Calculated properties

Task: estimate the r²SCAN+rVV10 result for orthorhombic BaRh5Sb3 (barium rhodium antimonide) (Cmcm) (elements: metals).
Answer: energy cost of the most favourable interchange of two atoms of different species 2.61 eV

Task: estimate the MACE-MPA-0 (machine-learned potential) result for wolframite-type GaTaO4 (P2/c) (-1% uniaxial strain along [100]).
Answer: E_strained − E_unstrained 0.685 meV per atom and uniaxial stress (+ tensile, − compressive) -1.992 GPa

Q: What does DFT (r2SCAN) give for trigonal MgY2S3 (magnesium yttrium sulfide) (P-3m1)?
A: The DOS within ~0.2 eV of EF is 0.280 states/eV per atom, the directionally averaged bare plasma frequency is 3.501 eV, the basal-plane Drude plasma energy ħω_p is 4.215 eV, the unscreened plasma frequency along c is 1.116 eV, the orientation-averaged ρλ product is 24.48 10⁻¹⁶ Ω m² and the (ρλ)_ab is 17.16 10⁻¹⁶ Ω m².

Task: estimate the DFT (r2SCAN) result for tetragonal FePd9Au2 intermetallic (P4/mmm).
Answer: magnetization M 0.00 μB per atom

Q: What does SevenNet-l3i5 (machine-learned potential) give for monoclinic LaNiAl intermetallic (C2/m)?
A: The enthalpy of formation is -0.55 eV/atom.

Q: What does DFT (r2SCAN) give for orthorhombic FeRuPt14 intermetallic (Amm2)?
A: The V/N is 15.1 A^3/atom.

Task: estimate the DFT (r2SCAN) result for monoclinic FeRh3Ir4 intermetallic (C2/m).
Answer: magnetization M 0.00 μB per atom

Q: What does r²SCAN+rVV10 give for Ba6GaBr5 (C2/m)?
A: The average Bader volume of Ba is 32.0 Å^3, the average Bader volume of Ga is 52.8 Å^3 and the average Bader volume of Br is 40.4 Å^3.

Q: What does SevenNet-l3i5 (machine-learned potential) give for triclinic PbTaNbO6 (lead tantalum niobium oxide) (P-1) (P-1-ordered, unlike-pair fraction 67%)?
A: The bulk elastic modulus is 89 GPa.

Q: What does DFT (r2SCAN) give for triclinic NbZnLaBaO6 (P1) (at a temperature of 300 K)?
A: The cutoff frequency for 50% of the phonon heat transport in 100 nm grains is 62 cm^-1 and the cutoff frequency for 90% of the phonon heat transport in 100 nm grains is 299 cm^-1.

Q: What does DFT (r2SCAN) give for monoclinic Ta3C (tantalum carbide) (C2/m) (NSP calculation)?
A: The D_calc is 15.38 g cm⁻³, the cohesive energy (E_coh) is 8.35 eV/atom and the electronic DOS g(EF) is 0.468 per eV per atom.

Task: estimate the r²SCAN with HSE06 band edges result for the O self-interstitial in β-sodium gallate.
Answer: charge-state transition level (+/0) referenced to the VBM 1.01 eV, charge-state transition level (+/0) under the CBM 3.64 eV, charge-state transition level (0/−) referenced to the VBM 3.32 eV, charge-state transition level (0/−) under the CBM 1.34 eV, charge-state transition level (−/2−) referenced to the VBM 3.58 eV and charge-state transition level (−/2−) under the CBM 1.08 eV

Q: What does DFT (r2SCAN) give for orthorhombic TiSnBi intermetallic (Fddd)?
A: The D(EF) is 0.46 per eV per atom.

Task: estimate the r²SCAN with HSE06 band edges result for a Ge antisite on the N site in orthorhombic Sr7GeN6 (Pbcn) (8d (0.04, 0.4, 0.36), μi fixed by the compound's decomposition products) (remark: further charges may be stable).
Answer: defect formation enthalpy with the Fermi energy at midgap 2.55 eV

Q: What does the Bethe-Salpeter equation for an X-ray absorption spectrum (on r²SCAN's bands) give for orthorhombic antimony trifluoride (Ama2) (remark: at one of F's 2 sites)?
A: The BSE absorption cross-section at the first F K-edge peak is 1.30 Mb.

Task: estimate the r²SCAN+rVV10 result for Ga2SbOCl7 (P21/m).
Answer: electron effective mass m* 4.10 m_0

Q: What does r²SCAN+rVV10 give for tetragonal Ba5O4 (barium oxide) (I4/m)?
A: The mean net atomic charge of Ba from Bader analysis is 1.19 e and the mean net atomic charge of O from Bader analysis is -1.49 e.

Q: What does HSE12 give for monoclinic XeC2O4F2 (C2/m)?
A: The electron effective mass m* is 2.20 m_0.

Task: estimate the PET-OMat-S (machine-learned potential) result for trigonal ordered Ba0.5Ca0.5AgAs (P-3m1) (under uniaxial strain of +1.5% in the [11-20] direction).
Answer: V/N 25.6 A^3/atom

Q: What does r²SCAN shifted to the HSE06 gap give for SrB2TeO6 (R-3)?
A: The E_onset (direct absorption, α = 1/μm) is 4.03 eV, the computed absorption onset relative to the band gap is 0.00 eV, the E_onset (direct absorption, α = 10/μm) is 4.15 eV, the direct contribution to the absorption coefficient at 589 nm is 0.00 per μm and the maximum theoretical PV efficiency for a 0.5-micrometer-thick absorber (direct absorption only) is 0.0 %.

Q: What does DFT (PBEsol) give for rhombohedral V4Mo3 intermetallic (R-3m) (remark: without LO-TO splitting)?
A: The highest phonon wavenumber at q = 0 (without LO–TO splitting) is 288 cm^-1.

Task: estimate the r²SCAN shifted to the HSE06 gap result for monoclinic barium zinc pyrovanadate (P21/c).
Answer: static refractive index n(0) 1.99, ε∞ 3.98, n(589 nm) 2.05, birefringence in the long-wavelength limit 0.092, birefringence at 589 nm 0.106 and Abbe number 27

Task: estimate the r²SCAN+U result for norbergite-type Fe3BO6.
Answer: bulk elastic modulus 197 GPa

Q: What does rVV10 give for rhombohedral nickel diselenide (R-3m)?
A: The V/N is 20.8 A^3/atom.
Measurements on NiSe2 (Pa-3) find a volume of 17.67 Å³/atom (diffraction).